DFT results

Ti5CoNi4 in P4/mmm; r2SCAN; volume: 13.4 Å³/atom
BaCaAsI in R3m; r2SCAN+rVV10; volume: 35.6 Å³/atom
GaBF4 in I-42m; r2SCAN; volume: 15.3 Å³/atom
Hf2In2N in R-3m, at 4 GPa; PBEsol; volume: 17.7 Å³/atom
La3Ni4Si4 in Immm; r2SCAN; volume: 18.5 Å³/atom
CrFeRuGa in Imm2; r2SCAN; volume: 13.3 Å³/atom
PdPtGe in P6_3mc; r2SCAN; volume: 16.0 Å³/atom
Cd14SnTe16 in Cm; r2SCAN+rVV10; volume: 34.7 Å³/atom
beta-pyrochlore RbOs2O6; r2SCAN; volume: 14.4 Å³/atom; vs experimental value: volume = 14.34 Å³/atom (2 K, diffraction)
Dy2O2(CN2) in P-3m1; r2SCAN; volume: 13.8 Å³/atom
TiAs2O6Br2 in P-3; SCAN+rVV10; volume: 16.6 Å³/atom
SrBaO4 in C2/m; HSE06; volume: 15.3 Å³/atom